When Mg2Ir3Sn (space group P-3m1) is calculated with r²SCAN, the ρ × λ (worst axis) is 17.7 ×10⁻¹⁶ Ω m².

When SrPt2InSn (space group P4/nmm) is calculated with r²SCAN, the interband contribution to ε2 at 3 eV is 7.2 and the interband contribution to ε2 at 5 eV is 5.9.

When I4/mmm Sr2TiO4(001) on Cmme Pb2OClF(010) is calculated with r2SCAN+rVV10 with HSE06 band edges, the Ev(Sr2TiO4) - Ev(Pb2OClF) is 1.57 eV and the Ec(Sr2TiO4) - Ec(Pb2OClF) is 1.77 eV.

We ran r²SCAN on palladium diselenide (PdSe2) (space group C2/c) and found that its volume is 21.0 A^3/atom. When PdSe2 (Pbca) is measured, the volume is 21.20 Å³/atom (diffraction).

We ran r²SCAN on Ti2Fe2CoIrAl2 (space group P-4m2) and found that its Co quadrupolar coupling constant CQ (absolute value) is 3.58 MHz, its highest-frequency Co NQR line is 0.767 MHz, its electric field gradient (EFG) Vzz at aluminum nuclei is 0.37 ×10²¹ V/m², its (Vxx − Vyy)/Vzz at the Al site is 0.88, its Al quadrupolar coupling constant CQ (absolute value) is 1.31 MHz and its highest-frequency Al NQR line is 0.353 MHz.

We ran r2SCAN+rVV10 on AlGa3N4 (010) [wurtzite (11-20)] with a BaMoO3 (111) overlayer (remark: this method failed a lab check: work of separation) and found that its interfacial work of separation is 2.19 J/m^2.

We ran GGA-PBEsol on InGaSc4N6 (space group Cm) and found that its lowest q = 0 optical phonon frequency ν_opt (minus sign if imaginary) is 24.93 cm-1, its mean clamped-ion dielectric constant is 7.349 and its n∞ (orientational average) is 2.711.

When holes in Ag2HgSnSeS3 (space group Cm) is calculated with r2SCAN + SOC (remark: The undoped crystal's own electrons and holes change the coefficient by 10 μV/K or more up to 10¹⁸ per cm³ at 300 K, up to 10¹⁹ at 600 K and up to 10²⁰ at 900 K, and the second set's often at heavier doping and lower temperature too. Those values, of which some even have their sign reversed, hang on the gap, and on giving electrons and holes the same relaxation time. r2SCAN usually makes a gap too narrow. HSE06 gives these bands a gap of 0.83 eV), the thermoelectric power at 900 K and a carrier density of 1e+18 cm⁻³ is -92 uV/K, the thermoelectric power at 900 K and a carrier density of 1e+19 cm⁻³ is -6 uV/K, the thermoelectric power at 900 K and a carrier density of 1e+20 cm⁻³ is 304 uV/K and the thermoelectric power at 900 K and a carrier density of 1e+21 cm⁻³ is 170 uV/K.

When CaScZn4 (space group Pmmm) is calculated with r²SCAN, the CIELAB lightness L* is 81, the a* is 0.00, the color parameter b* is 16 and the colour coordinate C* (CIELAB) is 16.

We ran r²SCAN on Ti4Nb3MoN4 (space group I4mm) and found that its near-Fermi-level density of states (DOS, window half-width ≈ 0.4 eV) is 0.519 states/eV per atom and its highest Γ-point phonon frequency of the simulation cell is 659.6 cm-1.

When RbLiHg2F8 (space group P-1) is calculated with HSE, the calculated energy gap is 2.22 eV.

When holes in K2SO3 (space group P-3m1) is calculated with r2SCAN + SOC (remark: The holes are so heavy that they may hop rather than move in bands, which the calculation assumes), the maximum PF/τ at room temperature is 7.3 ×10¹⁰ W/(m K² s), the maximum PF/τ at 600 K is 11 ×10¹⁰ W/(m K² s) and the maximum PF/τ at 900 K is 12 ×10¹⁰ W/(m K² s).

When Ga2Se2Te (space group I41md) (-2% axial strain in the [001] direction) is calculated with GGA-PBEsol, the strain energy per atom is 1.321 meV per atom and the axial stress under uniaxial loading (tensile positive) is -0.756 GPa.

When the neutral germanium vacancy in Co2AlGe (space group P4/mmm) (32-atom supercell, referenced to the pure elements) is calculated with HSE (remark: doubtful: it includes the strain energy of another functional's geometry), the defect formation energy is 1.82 eV.

We ran r²SCAN on IrZn4C3 (space group P-1) and found that its ΔHf is -0.09 eV/atom.

When a substitutional magnesium impurity at the copper site in LaBiCu2O2Se2 (space group P4mm) is calculated with r2SCAN with HSE06 band edges, the (+1/0) defect level above the top of the valence band is 1.01 eV and the donor ionization energy (+1/0) is 0.00 eV.